LaScO3 (P-6m2) by PBEsol => theoretical bandgap 1.5 eV; vs observed: LaScO3 (Pnma): band gap = 6.0 eV (onset of optical conductivity)
GeSiC2 (P-4m2), +1% axial strain in the [001] direction by mBJ+SOC => theoretical bandgap 2.3 eV